Calculated properties

Measurements on Cu2SnS3 (Cc) find a volume of 20.06 Å³/atom (293 K, diffraction). According to SG4, Cu2SnS3 [Imm2] has an atomic volume of 19.5 Å³ per atom.
According to SCAN, Rb4Al3GaSi2Ge2 [Imm2] (remark: doubtful: it includes the strain energy of another functional's geometry) has a mixing enthalpy with respect to P-6m2 Rb2Ga2SiGe and P-6m2 Rb2Al2SiGe of -0.181 meV per atom.
At the r²SCAN level, HfZrV10 [C2/m] (+1.6% biaxial strain in the (001) plane, other dimensions held) shows a minimum optical phonon frequency ω_min at the Γ point (imaginary modes negative) of -122.9 cm-1.
At the r²SCAN level, Ni7Ag2 [P-62m] (in the Ni7Cu2 lattice) (remark: doubtful) shows a bulk elastic modulus of 298 GPa.
According to r²SCAN, Pd2MnGa [I4/mmm] has a main component Vzz of the EFG tensor at Pd of 1.15 ×10²¹ V/m², a ηQ(Pd) of 0.81, a Pd quadrupolar coupling magnitude of 18.4 MHz, a maximum palladium nuclear quadrupole resonance (NQR) frequency of 5.03 MHz, a main component Vzz of the EFG tensor at Mn of 0.36 ×10²¹ V/m² and a ηQ(Mn) of 0.03.
At the a calculation of effective masses (r²SCAN on HSE06's structure, without spin-orbit coupling) level, Cd4Te3S [R3m] shows an energy separation between the CBM and the opposite-spin conduction band edge of 0.00 eV, an energy separation to the next conduction band at the CBM of 1.48 eV, a closest approach in energy of the top valence band to the next lower band around the VBM of 0.00 eV, a minimum eigenvalue of the hole effective-mass tensor of 0.50 mₑ, a hole effective mass in the heaviest direction of 6.08 mₑ and an abs(Ev↑ − Ev↓) of 0.00 eV.
At the r²SCAN+rVV10 with HSE06 band edges level, Cd replacing Ag (Cd_Ag) in CsAg5Te3 [P42/mnm] (Wyckoff position 4g (0.18, 0.82, 0), chemical potential limit giving the lowest defect formation energy) shows a defect formation enthalpy with the Fermi energy at midgap of 0.27 eV.
At the r²SCAN level, Mn12Rh4N [P2/m] shows a Mn 3d PDOS per atom integrated over occupied states of 5.5, a normalized first moment of the occupied Mn 3d projected density of states about EF of -3.35 eV, a Rh 4d PDOS per atom integrated over occupied states of 8.5, a normalized first moment of the occupied Rh 4d projected density of states about EF of -2.79 eV, a N 2p PDOS per atom integrated over occupied states of 4.4 and a normalized first moment of the occupied N 2p projected density of states about EF of -6.03 eV.
At the HSE06 level, an Al–vacancy defect pair (Al_Si–v_N) in Si2N2O [Cmc21] (remark: Al_Si–v_N can rearrange into a lower defect) shows a metastable (+/0) thermodynamic transition level above the valence band edge of 0.57 eV and a metastable (+/0) thermodynamic transition level below the conduction band edge of 6.04 eV.
According to r²SCAN, BaSb2B4O12 [C2/c] has a root mean square displacement (RMSD) of Ba along the crystallographic a axis at 298 K of 0.090 Å, a b-axis RMS displacement of Ba at 298 K of 0.088 Å, a √⟨u_c²⟩ of Ba at 298 K of 0.155 Å, a root mean square displacement (RMSD) of Sb along the crystallographic a axis at 298 K of 0.058 Å, a b-axis RMS displacement of Sb at 298 K of 0.057 Å and a √⟨u_c²⟩ of Sb at 298 K of 0.069 Å.
According to r²SCAN0, Bi2O2Se [I4/mmm] has a calculated bandgap of 2.07 eV.
According to r²SCAN, LaCoZn3 [Pm-3m] has a unit-cell parameter a of 4.588 Å, a crystal density of 6.773 g/cm³, a nearest-neighbor distance averaged over all atoms of 2.484 Å, a minimum first-shell distance around Zn of 2.294 Å and a largest Zn–ligand distance in the first coordination shell of 2.294 Å.
According to LDA, ZrZnInAl [Pmmm] has a DOS within ~0.2 eV of EF of 0.252 states/eV per atom, a Fermi velocity averaged over the Fermi surface of 8.169 10⁵ m/s, a shear modulus (VRH average) of 74.17 GPa, a VRH-averaged elastic modulus E of 183.2 GPa, a Poisson's ratio (Voigt–Reuss–Hill average) of 0.235 and a polycrystalline longitudinal sound velocity of 5.480 km/s.
According to r²SCAN, Nb6RuPt [Pm-3] has a density of states at the Fermi energy of 0.57 per eV per atom.
According to HSE06, Mg on Y's site in Y6WO12 [R-3] has a (+/-) thermodynamic transition level above the valence band edge of 1.25 eV and a (+/-) thermodynamic transition level below the conduction band edge of 3.29 eV.
According to r²SCAN, CoIrAl2 [Fm-3m] has an ε″(633 nm) of 16.
At the HSE06 with spin–orbit coupling level, electron transport in Ag2TiTeO6 [R3] shows a peak thermoelectric power factor per relaxation time at 300 K for a thermopower magnitude of 100 μV/K or more of 3.2 ×10¹⁰ W/(m K² s) and a peak thermoelectric power factor per relaxation time at 600 K for a thermopower magnitude of 100 μV/K or more of 11 ×10¹⁰ W/(m K² s).
At the r²SCAN+U level, MnSO4 [C2/c] shows an electron effective mass m* of 0.77 mₑ.
According to HSE06 with spin–orbit coupling, electron transport in Y2TeO6 [P212121] has a thermopower at 900 K for a doping level of 1e+18 cm⁻³ of -568 μV K⁻¹, a thermopower at 900 K for a doping level of 1e+19 cm⁻³ of -370 μV K⁻¹, a thermopower at 900 K for a doping level of 1e+20 cm⁻³ of -184 μV K⁻¹ and a thermopower at 900 K for a doping level of 1e+21 cm⁻³ of -37 μV K⁻¹.
According to r²SCAN+rVV10 and r²SCAN, SiTe2 [I-42d] has a maximum longitudinal piezoelectric coefficient e33* of 0.02 C/m2, a max. longitudinal piezo coefficient d of 1.7 pC/N, a maximum shear piezoelectric charge constant of 10.9 pC/N, an absolute value of the hydrostatic piezoelectric charge coefficient of 0.0 pC/N, a largest longitudinal piezoelectric voltage constant of 19.2 mV m/N and a maximum thickness-mode electromechanical coupling coefficient k_t² of 0.0 %.
According to r²SCAN+rVV10, Ba4As2Br [R-3m] has a shear modulus of 6 GPa and a Young's modulus of elasticity of 16 GPa.
At the r²SCAN+rVV10 with HSE06 band edges level, orthorhombic PdS2 (001) on a perovskite YScO3 (100) substrate shows a VBM of the film relative to the substrate of 1.83 eV and a CBM of the film relative to the substrate of -3.56 eV.
At the r²SCAN+rVV10 level, SrEuTe2 [R-3m] shows a CIELAB lightness L* of 53, an a* coordinate in CIELAB color space of 0.00, a CIELAB b* of -8 and a C*ab of 8.
At the r²SCAN level, MgZr2Zn3 [P4/mmm] shows a magnetic moment per atom of 0.14 Bohr magnetons per atom.